PBE0 gives monoclinic chromium trichloride (at the r2SCAN+U+rVV10 geometry) a calculated band gap of 4.64 eV. Experimentally, CrCl3 (C2/m) has an optical gap of 3.1 eV (monoclinic layered, optical transmission).

r2SCAN with HSE06 band edges gives a Ti vacancy in PbTi$_{3}$O$_{7}$ (space group P2$_{1}$/m) (reduced coordinates (0.25, 0.25, 0.66), position 2e) (remark: further charges may be stable) a unpaired electrons (charge +2) of 0.00, a unpaired electrons (charge 0) of 2, a unpaired electrons (charge -2) of 0.00 and a unpaired electrons (charge -4) of 0.00.

r2SCAN+rVV10 predicts that CsRbCa$_{2}$Sb$_{2}$ (space group P4mm) has a formation energy of -1.01 eV/atom.

r2SCAN+D3(BJ) gives Ti$_{3}$STe$_{5}$ (space group P3m1) (+3% (0001) biaxial strain) a volume of 26.6 Å³/atom.

r2SCAN meta-GGA predicts that LaNiAs2 (space group Cmcm) has a unscreened plasma energy of free electrons of 4.18 eV, a least unscreened plasma energy over polarisations of 2.03 eV, a lowest plasmon of 15.29 eV, a sunlight absorbed by an opaque piece of 46 %, a daylight through a 10 nm film of 27 % and a width of hyperbolic range of 0.00 eV.

r2SCAN+U gives VWF6 (space group R-3) an energy above hull of 13 meV/atom and a density of 5.32 g/cm³.

r2SCAN meta-GGA gives a W atom occupying a Sc lattice site (8-fold site) in Sc$_{3}$NiC$_{4}$ (space group Immm) (1 out of 12) a density of states within about 0.4 eV of the Fermi level of 0.331 states/eV per atom.

GAM gives a W atom occupying a Mo lattice site (next to 5 S and 1 Se) in Mo$_{2}$V$_{2}$S$_{7}$Se (space group P1) (1 out of 4) a density of states within about 0.4 eV of the Fermi level of 0.560 states/eV per atom.

derived from AMSET without the carriers' screening of phonons (r2SCAN's bands fitted to HSE06's, with spin-orbit coupling), and from the phonons' Boltzmann equation (r2SCAN+rVV10) predicts that WMoTeSe$_{3}$ (space group Pmn2$_{1}$) (temperature: 300) has a peak figure of merit with electrons at 600 K for the lattice scaled from 300 K of 0.29.

r2SCAN shifted to the HSE06 gap + SOC gives Pb$_{2}$(OH)$_{2}$BrCl (space group Cm) a refractive index at long wavelengths of 2.15, an electronic permittivity of 4.64, a refractive index at 589 nm of 2.26, a birefringence at long wavelengths of 0.227, a birefringence at 589 nm of 0.293 and a Abbe number of 14.

r2SCAN meta-GGA gives MgSbF$_{6}$ (space group R$\bar{3}$) a sizes of spin moments (with spin-orbit coupling, Sb) of 0.17 μB.

r2SCAN meta-GGA predicts that cubic thallium sesquioxide has a permittivity at 633 nm (ε1) of 6.1 and a permittivity at 633 nm (ε2) of 3.0.

HSE06 hybrid DFT predicts that Bi3ScS6 (space group P21/m) has a formation energy of -0.76 eV/atom.

r2SCAN meta-GGA predicts that VPd$_{9}$Bi$_{2}$ (space group P4/mmm) has an electrons per atom (filled shells, V 3d) of 3.6, a band centre from the Fermi level (filled shells, V 3d) of -1.89 eV, an electrons per atom (filled shells, Pd 4d) of 9.3, a band centre from the Fermi level (filled shells, Pd 4d) of -2.97 eV, an electrons per atom (filled shells, Bi 6s) of 1.7 and a band centre from the Fermi level (filled shells, Bi 6s) of -11.47 eV.

mBEEF gives Pt$_{6}$SnSb (space group Fm$\bar{3}$m) a density of states within about 0.2 eV of the Fermi level of 0.435 states/eV per atom.

r2SCAN meta-GGA predicts that Er$_{3}$Ag$_{2}$Ga$_{9}$ (space group Immm) has a formation energy of -0.47 eV/atom.